{"compound": "AlCo4Fe", "space_group": "C2/m", "method": "r²SCAN", "stiffness matrix element C46 [GPa]": 2.0}
{"compound": "ordered LaTa0.5Nb1.5Rh2", "space_group": "C222", "method": "BLYP", "electronic density of states near the Fermi level (within about 0.2 eV) [states/eV per atom]": 0.648}
{"compound": "SnLa7", "space_group": "Fm-3m", "method": "r²SCAN", "L* value": 87, "colour parameter a*": -5, "colour coordinate b*": 4, "C* (CIELAB color)": 6}
{"compound": "Si(001)/TaSi2(10-10) heterointerface with B atoms occupying Si sites", "system": "1.12×10¹⁴ atoms/cm²", "method": "HSE06", "remark": "a nearly equal site gives another shift; this method puts another site lower; an idealized interface; the same calculation in r2SCAN failed its lab check", "ΔΦ_Bn (doped − undoped) [eV]": 0.26}
{"compound": "Ga2Au3Rb (100)", "space_group": "Pnma", "method": "r²SCAN", "specific surface energy [J/m2]": 0.60}
{"compound": "infinite-layer CuCaO2", "method": "HSE06", "lowest zone-center optical phonon frequency (negative if imaginary) [cm⁻¹]": 161.9}
{"compound": "Cs3PmEr2S6", "space_group": "C2/m", "method": "r2SCAN+rVV10", "remark": "4f levels left out", "convex hull distance ΔE_hull [meV/atom]": 6, "ρ_calc [g cm⁻³]": 5.15}
{"compound": "CuKCsBr4", "space_group": "P21/m", "method": "r2SCAN+U+rVV10", "average partial charge on cesium by Bader partitioning [e]": 0.86, "average partial charge on potassium by Bader partitioning [e]": 0.85, "average partial charge on copper by Bader partitioning [e]": 0.75, "average partial charge on bromine by Bader partitioning [e]": -0.62}
{"compound": "AlNi2Nd2 (100)", "space_group": "Immm", "system": "thickness t = 4.1 Å", "method": "SevenNet-0 (machine-learned potential)", "specific surface energy [J/m2]": 0.86}
{"compound": "Hg3CuBr7", "space_group": "R-3", "method": "r2SCAN+rVV10", "cell volume per atom [A^3/atom]": 28.1}
{"compound": "K4UO10P2", "space_group": "P42/nmc", "method": "r²SCAN", "root-mean-square displacement of oxygen along the c axis at 298 K [Å]": 0.133, "rms thermal displacement of O atoms normal to the c axis at 298 K [Å]": 0.141}
{"compound": "chalcopyrite AgGaSe2", "space_group": "I-42d", "method": "r2SCAN+rVV10", "calculated largest energy gap near the Fermi level [eV]": 0.848, "calculated electronic gap between occupied and empty levels [eV]": 0.848, "experimental value": "band gap = 1.7 eV (optical absorption edge)"}
{"compound": "AuScBaTe3", "space_group": "Cmcm", "system": "under biaxial strain of -2.4% in the (001) plane", "method": "revPBE0", "calculated E_g (direct) [eV]": 1.765}
{"compound": "Cs5AsP4S12", "space_group": "P42/m", "method": "r2SCAN+rVV10", "m_h* (ab plane) [m0]": 1.8, "effective mass of holes in the c direction [m0]": 5.6}
{"compound": "Hf2Sc2C2NCl2", "space_group": "P-3m1", "method": "r²SCAN", "ρ_calc [g cm⁻³]": 6.67, "energy relative to competing phases [meV/atom]": 37, "cohesive energy E_c [eV/atom]": 6.53, "density of states at the Fermi level [per eV per atom]": 0.11}
{"compound": "rutile GeO2", "space_group": "P42/mnm", "system": "As on Ge's site next to Ga on Ge's site", "method": "HSE06", "pair binding energy (Fermi level at the valence band maximum, positive if bound) [eV]": 0.24, "pair binding energy (Fermi level in the middle of the gap, positive if bound) [eV]": 0.48, "pair binding energy (Fermi level at the conduction band minimum, positive if bound) [eV]": 0.22, "pair binding energy (neutral pair from neutral constituents, positive if bound) [eV]": 3.98}
{"compound": "AlAg2SbS4", "space_group": "P1", "method": "r²SCAN", "highest thickness-shear piezoelectric coupling K² [%]": 21.3, "largest effective e_31 of a substrate-clamped film [C m⁻²]": 0.84, "maximum harvesting FOM (e_31,f)²/(ε_0ε_r) [GPa]": 4.2}
{"compound": "ordered Mg0.125Zn0.875Se", "space_group": "F-43m", "system": "calculated at 300 K", "method": "r²SCAN", "phonon thermal conductivity [W/mK]": 13, "isotopically pure lattice thermal conductivity [W/mK]": 13, "lattice thermal conductivity at a crystallite size of 100 nm [W/mK]": 6.1, "lattice thermal diffusivity [mm²/s]": 7.6, "constant-volume volumetric heat capacity ρc_v [MJ/(m³ K)]": 1.69, "heat-capacity-weighted mean anharmonic linewidth relative to frequency (%)": 0.90}
{"compound": "SnSc6S4", "space_group": "Cmcm", "method": "r²SCAN", "S 3p PDOS per atom integrated over occupied states": 4.7, "normalized first moment of the occupied S 3p projected density of states about E_F [eV]": -5.66}
{"compound": "TlNaK2As2", "space_group": "Ibam", "method": "r2SCAN+rVV10 shifted to the HSE06 gap", "calculated blueshift of the absorption onset from the bandgap [eV]": 0.16, "direct-transition absorption onset at α = 10 × 10⁴ cm⁻¹ [eV]": 1.67, "direct absorption coefficient at 589 nm [per μm]": 28, "ideal solar cell efficiency for a 0.5 μm thick absorber with direct absorption only [%]": 27.7}
{"compound": "AgGdBaS3", "space_group": "Cmcm", "method": "r2SCAN+rVV10", "average Ag vibrational frequency ω_av [cm⁻¹]": 95, "average Ba vibrational frequency ω_av [cm⁻¹]": 82, "average Gd vibrational frequency ω_av [cm⁻¹]": 105, "average S vibrational frequency ω_av [cm⁻¹]": 221}
{"compound": "Cs3ZnCl5", "space_group": "I4/mcm", "system": "holes", "method": "HSE06 + spin-orbit coupling", "remark": "The holes are so heavy that they may hop rather than move in bands, which the calculation assumes", "(S²σ/τ)_max at T = 300 K [×10¹⁰ W/(m K² s)]": 15, "(S²σ/τ)_max at T = 600 K [×10¹⁰ W/(m K² s)]": 16, "(S²σ/τ)_max at T = 900 K [×10¹⁰ W/(m K² s)]": 14}
{"compound": "Sn2Al3AgCa3", "space_group": "P-62m", "method": "r²SCAN", "reflectivity at 450 nm [%]": 56, "reflectivity at 550 nm [%]": 58, "reflectivity at 633 nm [%]": 61, "reflectivity at 650 nm [%]": 60}
{"compound": "Ga4Ti3", "space_group": "I4/mmm", "method": "r²SCAN", "stiffness matrix element C11 [GPa]": 211, "stiffness matrix element C12 [GPa]": 100, "stiffness matrix element C13 [GPa]": 73.8, "stiffness matrix element C33 [GPa]": 177, "stiffness matrix element C44 [GPa]": 62.9, "stiffness matrix element C66 [GPa]": 122}
{"compound": "SnSc6Ge2S3", "space_group": "C2/m", "method": "r²SCAN", "unscreened intraband plasma energy [eV]": 2.54, "unscreened plasma energy (minimum over polarisation directions) [eV]": 2.08, "lowest-energy plasmon [eV]": 17.46, "absorptance averaged over the solar spectrum in the opaque limit [%]": 54, "visible transmittance T_vis at a film thickness of 10 nm [%]": 32, "spectral width of the hyperbolic regime [eV]": 0.00}
{"compound": "ScCuPtSn", "space_group": "F-43m", "method": "GGA-PBEsol", "lowest zone-center optical phonon frequency (negative if imaginary) [cm⁻¹]": 82.45}
{"compound": "Y(SeO3)2", "space_group": "P21/c", "method": "r²SCAN", "hole effective mass at 10 degrees from the direction perpendicular to the ab plane [m0]": 3.4, "hole eff. mass (b direction) [m0]": 3.5, "hole effective mass at 10° from the a axis [m0]": 9.3}
{"compound": "Y2AuGa3", "space_group": "Cm", "method": "r²SCAN", "calculated SOC-corrected band gap [eV]": 0.00}
{"compound": "Zn2OS", "space_group": "P3", "method": "r2SCAN+rVV10", "cell volume per atom [A^3/atom]": 15.3}
{"compound": "ferroelectric strontium bismuth niobate", "system": "Cr substitutional on Nb", "method": "r2SCAN with HSE06 band edges", "number of unpaired electrons (q = +1)": 0.00, "number of unpaired electrons (q = 0)": 1, "number of unpaired electrons (q = -1)": 2, "number of unpaired electrons (q = -2)": 3}
{"compound": "Zn2Cu3", "space_group": "C2/m", "method": "r²SCAN", "real part of the dielectric function at 633 nm": -17, "imaginary permittivity ε″ at 633 nm": 2.2}
{"compound": "Fe2Al3", "space_group": "I4/mmm", "system": "(103) surface, ending in half a plane of Al over Fe", "method": "r²SCAN", "specific surface energy [J/m2]": 2.12}